Compound & Space group & System & Theory & Remark & Result & experiment \\
\hline
In$_{3}$Rh & P4$_{2}$/mnm, no. 136 & - & HSE06 & - & calculated electronic band gap 0.00 eV & - \\
U2RhC2 (uranium rhodium carbide) & I4/mmm, #139 & - & r²SCAN & - & modulus of elasticity in shear 55.3 GPa; elastic modulus 149 GPa; Poisson's ratio ν 0.35; ρ 13.2 g cm⁻³; bulk modulus 164 GPa; universal anisotropy factor A$_{U}$ 1.5 & - \\
Pd$_{6}$Co$_{2}$FeMn & P2$_{1}$/m, no. 11 & with the lattice vectors of MnFeCo$_{2}$Ni$_{6}$ & HSE06 & - & calculated electronic band gap 0.00 eV & - \\
CaZnP14 & Pnma & - & r²SCAN & - & avg. Bader vol. (Ca) 15.3 Å3; avg. Bader vol. (Zn) 14.9 Å3; avg. Bader vol. (P) 21.2 Å3 & - \\
cubic ZnS(111)A on a trigonal La$_{2}$O$_{3}$(0001) substrate & - & - & r2SCAN+rVV10 with HSE06 band edges & - & hole barrier from ZnS into La$_{2}$O$_{3}$ 1.41 eV; electron barrier from La$_{2}$O$_{3}$ into ZnS -0.465 eV & - \\
ordered In$_{0.5}$Al$_{0.5}$Sb & R3m, no. 160 & - & mBJ & - & calculated lowest direct bandgap 0.998 eV & - \\
L12 Fe$_{3}$Ge & - & under biaxial strain of +1.6% in the (001) plane, other dimensions fixed & r²SCAN & - & lowest Γ-point phonon frequency excluding acoustic modes (imaginary reported as negative) 182.3 cm⁻¹ & - \\
Bi$_{2}$BaLi$_{2}$Na$_{2}$ & R$\bar{3}$m, no. 166 & - & G0W0 with spin-orbit coupling & - & calculated electronic band gap 0.78 eV & - \\
ThBaBr$_{6}$ & Pmma, no. 51 & yttrium replacing thorium, under the most favorable growth conditions for the defect & r2SCAN+rVV10 with HSE06 band edges & further charges may be stable & energy of formation for net charge 0 with the electron chemical potential at the VBM 1.60 eV; energy of formation for net charge -1 with the electron chemical potential at the VBM 2.58 eV & - \\
LaK$_{2}$CsBr$_{6}$ & R3, no. 146 & - & r2SCAN+rVV10 & - & energy above hull (E$_{hull}$) 72 meV/atom; E$_{coh}$ per atom 3.66 eV atom⁻¹; ρ 3.32 g cm⁻³ & - \\
Co$_{3}$W & I4/mmm, no. 139 & - & r²SCAN & - & bulk modulus 270 GPa & - \\
Ir$_{2}$ScHf & P4$_{2}$/mmc, no. 131 & - & LDA & doubtful: it includes the strain energy of another functional's geometry & ΔH$_{f}$ -0.99 eV atom⁻¹ & - \\
strontium gallium sulfide & Cccm, no. 66 & - & r²SCAN & - & average energy of the polar longitudinal-optic modes 33 meV & - \\
PuMgI$_{6}$ & P$\bar{3}$1m, no. 162 & - & r2SCAN+rVV10 & - & number of electrons in occupied 6d states per Pu atom 2.4; number of electrons in occupied 5f states per Pu atom 5.1; occupied Pu 5f band center relative to the valence band maximum -1.59 eV; number of electrons in occupied 5p states per I atom 5.3; occupied I 5p band center relative to the valence band maximum -1.59 eV & - \\
BaLa2ZnS5 & I4/mcm & - & r²SCAN & - & high-frequency dielectric constant 6.25; ε$_{0}$ − ε$_{∞}$ 14.8; refractive index (RI) 2.50; linear birefringence 0.044; optical reflectivity at photon energies below E$_{g}$ 0.184; electronic polarisability 33.3 Å³ per formula unit & - \\
SnV$_{2}$ & I4/mmm, no. 139 & -1% isotropic strain within the (100) plane & GAM & - & lowest Γ-point phonon frequency excluding acoustic modes (imaginary reported as negative) 201.8 cm⁻¹ & - \\
PtNiMoTa & Pmmm, no. 47 & - & HSE06 & - & D(E) averaged from about 0.2 eV below to about 0.2 eV above E$_{F}$ 0.512 states/eV per atom; average band velocity magnitude at E$_{F}$ 4.699 10⁵ m/s; Voigt–Reuss–Hill shear modulus 113.9 GPa; Hill-averaged Young's modulus 298.6 GPa; Voigt-Reuss-Hill Poisson ratio ν$_{VRH}$ 0.311; isotropic aggregate V$_{P}$ 5.225 km s⁻¹ & - \\
Al$_{8}$Zn$_{3}$Ca$_{3}$ & Immm, no. 71 & - & r²SCAN & - & modulus of elasticity in shear 38.6 GPa; elastic modulus 95.6 GPa; Poisson's ratio ν 0.24; ρ 3.23 g cm⁻³; bulk modulus 60.8 GPa; universal anisotropy factor A$_{U}$ 0.49 & - \\
Pt$_{2}$Pd$_{6}$V & Fmmm, no. 69 & - & r²SCAN & - & NN Pd–Pt separation 2.67 Å; NN V–Pt separation 2.68 Å & - \\
Ni$_{2}$CoB & Cmcm, no. 63 & - & r²SCAN & - & number of electrons in occupied 3d states per Co atom 7.7; barycentre of the filled part of the Co 3d band referenced to the Fermi energy -2.76 eV; number of electrons in occupied 3d states per Ni atom 8.8; barycentre of the filled part of the Ni 3d band referenced to the Fermi energy -2.40 eV; number of electrons in occupied 2p states per B atom 2.8; barycentre of the filled part of the B 2p band referenced to the Fermi energy -5.00 eV & - \\
Au$_{4}$Pt$_{2}$La & I4/mmm, no. 139 & - & r²SCAN & - & Im ε$_{inter}$ at ħω = 3 eV 12; Im ε$_{inter}$ at ħω = 5 eV 7.1 & - \\
NbHfCrO$_{6}$ & P4$_{2}$nm, no. 102 & - & r2SCAN+U & - & avg. Bader vol. (Cr) 7.8 Å3; avg. Bader vol. (Hf) 9.9 Å3; avg. Bader vol. (Nb) 8.9 Å3; avg. Bader vol. (O) 12.7 Å3 & - \\
CrN & Cmcm & - & r2SCAN shifted to the HSE06 gap & - & calculated absorption onset energy minus bandgap 0.06 eV; photon energy hν at the 10 per micron onset of direct absorption 2.57 eV; absorption coefficient at 589 nm from direct transitions 0.00 per μm; ideal solar cell efficiency η (thickness L = 0.5 μm, direct absorption) 12.1 % & - \\
epsilon-gallium monotelluride & P$\bar{6}$m2, no. 187 & - & HSE06 & - & calculated electronic band gap 1.08 eV & GaTe (C2/m): band gap = 1.65 eV (micro-photoluminescence) \\
CeAgO$_{5}$As & C2/c, no. 15 & - & r²SCAN & - & ΔH$_{f}$ -1.99 eV atom⁻¹ & - \\
C$_{13}$H$_{17}$NO$_{2}$S & P$\bar{1}$, no. 2 & - & r2SCAN+rVV10 & - & number of electrons in occupied 2p states per N atom 3.7; occupied N 2p band center relative to the valence band maximum -2.99 eV; number of electrons in occupied 3p states per S atom 3.9; occupied S 3p band center relative to the valence band maximum -2.34 eV & - \\
amorphous 49.6B$_{2}$O$_{3}$·37.4SiO$_{2}$·13Y$_{2}$O$_{3}$ & - & - & r2SCAN+rVV10 & a learned potential made the glass & harmonic heat capacity at 100 K 0.268 J/(g K); harmonic heat capacity at 150 K 0.402 J/(g K); harmonic heat capacity at 200 K 0.517 J/(g K); harmonic heat capacity at 250 K 0.615 J/(g K); harmonic heat capacity at 300 K 0.699 J/(g K); harmonic heat capacity at 400 K 0.832 J/(g K) & - \\
AuPdSr$_{6}$Ba$_{2}$ & Fm$\bar{3}$m, no. 225 & - & r²SCAN & - & plasma frequency 2.29 eV; root-mean-square Fermi velocity 4.00 ×10⁵ m/s; figure of merit ρ$_{0λ}$ 42.1 ×10⁻¹⁶ Ω m² & - \\
Ag$_{5}$IrMg$_{6}$ & Immm, no. 71 & - & r²SCAN & - & L* 86; CIELAB a* 2; color parameter b* -4; chroma in the CIE L*a*b* colour space 4 & - \\
V5S8 & C2/m & - & r²SCAN & - & conduction-band effective mass 7.20 m₀ & - \\
W$_{4}$NbSc & F$\bar{4}$3m, no. 216 & with the lattice vectors of ScZrW$_{4}$ & mBEEF & - & D(E) averaged from about 0.2 eV below to about 0.2 eV above E$_{F}$ 0.392 states/eV per atom & - \\
Y$_{7}$Ge$_{3}$N$_{2}$ & Cmmm, no. 65 & - & r²SCAN & - & unscreened plasma energy of the conduction electrons 3.29 eV; minimum unscreened plasma energy over polarizations 3.11 eV; energy of the lowest plasmon mode 13.28 eV; solar absorptance α$_{s}$ (opaque) 52 %; light transmittance τ$_{v}$ of a 10 nm layer 36 %; spectral width of the indefinite-permittivity range 0.00 eV & - \\